Calculated properties

CoIr$_5$Si$_3$ in #119 by r²SCAN (remark: doubtful) => volume 14.4 Å³ per atom
GaAl$_3$P$_2$As$_2$ in #35 by PBEsol => volume 21.6 Å³ per atom
Sm$_6$Ge$_2$RuS$_{14}$ in #143 by r²SCAN => volume 21.8 Å³ per atom
Cu2InGaTe4 in I-4 by r2SCAN+rVV10 => volume 28.3 Å³ per atom
Ga$_3$AlN$_3$As in #156 by LDA => volume 13.2 Å³ per atom
La$_4$Pt$_2$Pd$_2$As$_3$P in #5, under biaxial strain of -2% in the (001) plane by r²SCAN => volume 21.6 Å³ per atom
Hf2GeSb in P63/mmc by r²SCAN => volume 22.0 Å³ per atom
In$_2$AsN in #123 by HSE06 => volume 18.0 Å³ per atom
La$_2$Zn$_4$AlGa$_3$ in #21 by r²SCAN => volume 19.5 Å³ per atom
Ca$_8$PtZn$_2$ in #12 by r²SCAN => volume 30.7 Å³ per atom
C16 Zr$_2$Ni by PET-OMat (a learned potential that was trained on PBE), at its own relaxed structure and not DFT's => volume 18.4 Å³ per atom [measured: volume 18.32 Å³/atom (diffraction)]
Al$_3$N$_2$Sb in #156 by LDA => volume 14.8 Å³ per atom